Q: What does r2SCAN+rVV10 give for Cs3TlMg2Br8 [P-3m1, no. 164]?
A: The volume per atom is 39.2 A^3/atom.

Experimentally, Cu2P2O7 (C2/m) has a volume of 10.91 Å³/atom (diffraction).
Q: What does r2SCAN+rVV10 give for Cu2P2O7 [C2/c, no. 15]?
A: The volume per atom is 11.4 A^3/atom.

Task: estimate the DFT (r2SCAN) result for La2NbO5 [C2/m, no. 12] (without spin polarization).
Answer: volume per atom 15.6 A^3/atom

Q: What does DFT (r2SCAN) give for Zn3Ga2Al3 [Cmcm, no. 63]?
A: The volume per atom is 16.8 A^3/atom.

Task: estimate the DFT (r2SCAN) result for a random solid solution of TixCe1−xO2 (x = 0.925) [Pbca, no. 61].
Answer: volume per atom 11.1 A^3/atom

Q: What does r2SCAN+rVV10 give for AsS2 [C2/m, no. 12]?
A: The volume per atom is 21.5 A^3/atom.

Experiment gives unstrained In2S3 (R-3c) a volume of 21.83 Å³/atom (diffraction).
Q: What does DFT (PBEsol) give for In2S3 [R-3c, no. 167] (+0.75% strain applied along the [0001] axis)?
A: The volume per atom is 22.0 A^3/atom.

Q: What does BLYP give for Zr2VGe6 [C222, no. 21]?
A: The volume per atom is 18.6 A^3/atom.

Task: estimate the DFT (r2SCAN) result for Fe2NiSi [F-43m].
Answer: volume per atom 11.1 A^3/atom

Task: estimate the vdW-DF-cx result for Er3O3SeCl [R-3m, no. 166].
Answer: volume per atom 17.3 A^3/atom

Task: estimate the DFT (PBEsol) result for Ta2CoIrGe2 [Pmc21, no. 26] (+2.4% equibiaxial strain in (100)).
Answer: volume per atom 14.8 A^3/atom

Experiment gives TlBiS2 (R-3m) a volume of 26.59 Å³/atom (295 K, diffraction).
Q: What does DFT (PBEsol) give for TlBiS2 [R-3m, no. 166]?
A: The volume per atom is 26.2 A^3/atom.

Task: estimate the DFT (r2SCAN) result for Sc6GaSi2 [Immm, no. 71].
Answer: volume per atom 20.5 A^3/atom

Task: estimate the r2SCAN+rVV10 result for AgPdTe4 [C2/m, no. 12].
Answer: volume per atom 25.7 A^3/atom

Task: estimate the DFT (r2SCAN) result for ScGaN2 [R-3m].
Answer: volume per atom 10.4 A^3/atom

Q: What does PET-OMat-S (machine-learned potential) give for SnSi2 [Pmna, no. 53] (+3% strain applied along the [010] axis)?
A: The volume per atom is 24.4 A^3/atom.